Calculated properties

barium cobalt oxide (Ba3Co3O8) (P2_1) by r2SCAN+U -> volume 14.2 Å³ per atom
Li3IrAl4 intermetallic (R3m) by r2SCAN -> volume 14.5 Å³ per atom
fluorite-type platinum dialuminide (Fm-3m), under biaxial strain of +0.8% in the (110) plane by PBEsol -> volume 17.2 Å³ per atom [experiment: unstrained PtAl2 (Fm-3m): volume = 17.20 Å³/atom (diffraction)]
B2 cobalt monoaluminide (Pm-3m), under biaxial strain of -1.5% in the (001) plane by rVV10 -> volume 11.5 Å³ per atom
magnesium titanium rhodium boride (MgTiRh6B) (F-43m) by r2SCAN -> volume 13.5 Å³ per atom
InTe (Fm-3m) by r2SCAN -> volume 30.2 Å³ per atom [experiment: volume = 29.22 Å³/atom (diffraction)]
orthorhombic perovskite SrRhO3 by r2SCAN -> volume 12.1 Å³ per atom
ordered Hf0.25Ti0.75 (Pm-3m) by PBEsol -> volume 17.8 Å³ per atom
Th2AsS (R-3m) by r2SCAN -> volume 25.3 Å³ per atom
pyrite-type ruthenium(IV) sulfide by PET-OMAD-S (machine-learned potential) -> volume 14.5 Å³ per atom [experiment: volume = 14.72 Å³/atom (diffraction)]
potassium ruthenium arsenide (KRu2As2) (I4/mmm) by r2SCAN -> volume 21.6 Å³ per atom
sodium technetate(VII) (Fd-3m) by r2SCAN -> volume 16.5 Å³ per atom
HfNb2TiSi8 (Amm2) by SevenNet-l3i5 (machine-learned potential) -> volume 15.2 Å³ per atom
c-boron nitride, pressurized to 12 GPa by r2SCAN -> volume 5.7 Å³ per atom [experiment: BN (F-43m) at ambient pressure: volume = 5.91 Å³/atom (diffraction)]
rock-salt NbC (Fm-3m) by PBE -> volume 11.3 Å³ per atom [experiment: volume = 11.16 Å³/atom (diffraction)]
Au3PSe (R3m) by rev-vdW-DF2 -> volume 21.5 Å³ per atom
dicesium lithium chromicyanide (Fm-3m) by r2SCAN -> volume 19.5 Å³ per atom [experiment: Cs2LiCr(CN)6 (P21/c): volume = 19.45 Å³/atom (diffraction)]
zincblende cadmium(II) telluride by LDA -> volume 33.1 Å³ per atom [experiment: volume = 34.01 Å³/atom (diffraction)]
Sr2TiSiO6 (Fm-3m) by HSE06 -> volume 10.7 Å³ per atom
bcc elemental rubidium, pressurized to 6 GPa by AM05 -> volume 46.3 Å³ per atom [experiment: Rb (Im-3m) at ambient pressure: volume = 88.37 Å³/atom (77 K, diffraction)]
ZnGeN2 (R-3m), +1.2% biaxial strain in the (0001) plane by PBEsol -> volume 9.7 Å³ per atom [experiment: unstrained ZnGeN2 (Pna21): volume = 11.40 Å³/atom (diffraction)]
zinc-blende GaAs (F-43m) by LDA -> volume 22.3 Å³ per atom [experiment: volume = 22.59 Å³/atom (diffraction)]
beryllium hafnium nitride (BeHfN2) (P6_3mc) by r2SCAN -> volume 10.4 Å³ per atom
rubidium lanthanum oxide (RbLaO2) (R-3m), pressurized to 7.5 GPa by PBEsol -> volume 17.7 Å³ per atom [experiment: RbLaO2 (R-3m) at ambient pressure: volume = 19.82 Å³/atom (diffraction)]
PdSeS (P2_1/c) by vdW-DF3-opt2 -> volume 20.3 Å³ per atom
VNbCN (Pm) by LAK -> volume 10.3 Å³ per atom
CuAl4 intermetallic (I4/mmm) by PET-OMAD-S (machine-learned potential) -> volume 14.9 Å³ per atom
Tm2AgIn intermetallic (P4/mmm) by r2SCAN -> volume 23.9 Å³ per atom
trigonal trimagnesium diantimonide, under biaxial strain of +3% in the (0001) plane by LAK -> volume 28.1 Å³ per atom [experiment: unstrained Mg3Sb2 (P-3m1): volume = 26.18 Å³/atom (diffraction)]
W2Ag intermetallic (I4/mmm) by PET-OMat-S (machine-learned potential) -> volume 16.5 Å³ per atom
calcium magnesium arsenide (CaMg2As2) (P-3m1) by PET-MAD-S 1.6 (machine-learned potential) -> volume 23.3 Å³ per atom [experiment: volume = 23.26 Å³/atom (diffraction)]
RuSi2P4 (Cm) by r2SCAN -> volume 16.4 Å³ per atom